Computed values

Formula; Space group; Case; Method; Remark; Result; experimental value
HfTi₅In₆; Immm; -; DFT-r2SCAN; -; "mean atoms-in-molecules (AIM) charge on Hf 0.80 e; mean atoms-in-molecules (AIM) charge on Ti 0.87 e; mean atoms-in-molecules (AIM) charge on In -0.86 e"; -
TiMo₇; Cmmm; -; DFT-PBEsol; -; "softest optical mode frequency at q = 0 (negative if unstable) 177.7 cm⁻¹; electron-phonon coupling strength λ 0.248; conduction-electron mean free path at room temperature 17.27 nm"; -
ScGaAl₂N₄; Cm; -; PET-OMAD-S (machine-learned potential); without LO-TO splitting; highest phonon wavenumber at q = 0 (without LO–TO splitting) 702 cm⁻¹; -
BaCaCdCl₆; P3̄1c; -; DFT-r2SCAN; -; r2SCAN-calculated gap in the absence of spin-orbit effects 5.18 eV; -
Ba4Mn3O7(BO3); Amm2; -; r2SCAN+U; without LO-TO splitting; highest phonon wavenumber at q = 0 (without LO–TO splitting) 1290 cm⁻¹; -
Li/Ge(110) interface; -; -; r2SCAN with HSE06 band edges; -; "Φ_Bn 0.264 eV; Φ_Bp 0.389 eV"; -
NaH₃N₃C₃O₃Cl; R3m; (0001)-plane biaxial strain: -1.5%; DFT-r2SCAN; -; static dielectric constant κ 4.0; -
Li₂O; P4₂/mnm; (001) facet, 12.2 Å thick film; DFT-PBEsol; -; VBM depth below vacuum 4.90 eV; -
Ac₂Rh₂I; P6̄m2; -; r2SCAN+rVV10; -; "imaginary part of the dielectric constant due to interband transitions at 0.5 eV 1.4; imaginary part of the dielectric constant due to interband transitions at 0.75 eV 6.3; imaginary part of the dielectric constant due to interband transitions at 1 eV 11; imaginary part of the dielectric constant due to interband transitions at 1.25 eV 26; imaginary part of the dielectric constant due to interband transitions at 1.5 eV 26; imaginary part of the dielectric constant due to interband transitions at 2 eV 18"; -
CaNb₂S₄; Pbcm; -; DFT-r2SCAN; -; "hole effective mass along b 0.45 m_0; hole eff. mass (a direction) 0.71 m_0; effective hole mass along the crystallographic c axis 0.74 m_0"; -
PtAu₆Zn₁₀; P3̄1m; -; DFT-r2SCAN; -; "imaginary part of the dielectric constant due to interband transitions at 3 eV 9.2; imaginary part of the dielectric constant due to interband transitions at 5 eV 4.3"; -
calcite-type MnCO₃; -; -; B3LYP; -; "elastic tensor component C33 121 GPa; elastic tensor component C44 38.3 GPa; elastic tensor component C66 58.2 GPa"; C33 = 133 GPa (Brillouin scattering), C44 = 44.5 GPa (Brillouin scattering), C66 = 66 GPa (Brillouin scattering)
K₂TlDyI₆; R3; -; r2SCAN+rVV10 shifted to the HSE06 gap; -; "ordinary refractive index at 589 nm 2.04; refractive index for 589 nm light polarised parallel to the c-axis 2.02"; -
C14H30CuN8O2S2; P-1; -; r2SCAN+rVV10; -; "energy above the convex hull 180 meV atom⁻¹; cohesive energy 4.25 eV/atom; density 1.59 g/cm3"; -
Ca2PbI6; P-31m; sheet, 3 layers; MACE-MPA-0+D3(BJ) (machine-learned potential); -; energy of cleavage 0.18 J/m2; -
SnO(001) deposited on MgBr₂(0001); -; -; r2SCAN+rVV10; -; "work of separation 0.165 J/m2; shortest distance across the interface 3.90 Å; interfacial dipole 0.112 eV"; -
Sr₂AuGa; P2₁/m; -; DFT-r2SCAN; -; "gallium electric field gradient (V_zz) 3.49 ×10²¹ V/m²; EFG asymmetry parameter η at the Ga site 0.18; Ga quadrupolar coupling magnitude 14.4 MHz; highest pure quadrupole resonance frequency of gallium 7.26 MHz"; -
SnBr2; Pnma; -; r2SCAN+rVV10; -; "m_e*[010] 0.30 m_0; c-axis electron effective mass 1.8 m_0; electron effective mass along a 1.9 m_0"; -
BaCrNiAs2; I-4m2; at 8 GPa; DFT-PBEsol; -; softest optical mode frequency at q = 0 (negative if unstable) 114.1 cm⁻¹; -
SmAg2Ge2; I4/mmm; -; DFT-r2SCAN; -; "stiffness matrix element C11 148 GPa; stiffness matrix element C12 59.9 GPa; stiffness matrix element C13 67.8 GPa; stiffness matrix element C33 146 GPa; stiffness matrix element C44 55.3 GPa; stiffness matrix element C66 41.9 GPa"; -
Na₂CdPuSe₄; P2/m; -; r2SCAN+rVV10; -; energy separation to the next valence band of the same spin 0.06 eV; -
KNbO₃; Pm3̄m; -; BEEF-vdW; -; "isotropic modulus of rigidity 112 GPa; tensile modulus (isotropic) 275 GPa; Poisson's ratio (polycrystalline average) 0.226; elastic tensor component C11 362 GPa; elastic tensor component C12 70.3 GPa; elastic tensor component C13 70.3 GPa"; C11 = 255 GPa (cubic, high-temperature cubic phase), C12 = 80 GPa (cubic perovskite)
Ni₆PdPt; P4/mmm; -; DFT-r2SCAN; -; "size of the spin moment per nickel atom with spin-orbit interaction included 0.91 μ_B; size of the spin moment per palladium atom with spin-orbit interaction included 0.30 μ_B; size of the spin moment per platinum atom with spin-orbit interaction included 0.39 μ_B; net spin magnetisation including spin-orbit coupling 5.66 μB per formula unit"; -
LaFe₃Ge₂; P6₃/mmc; spin-restricted; DFT-r2SCAN; -; "lattice parameter a 3.977 Å; unit-cell edge length c 14.10 Å; density 7.766 g/cm3; mean distance to the closest neighbouring atom 2.451 Å"; -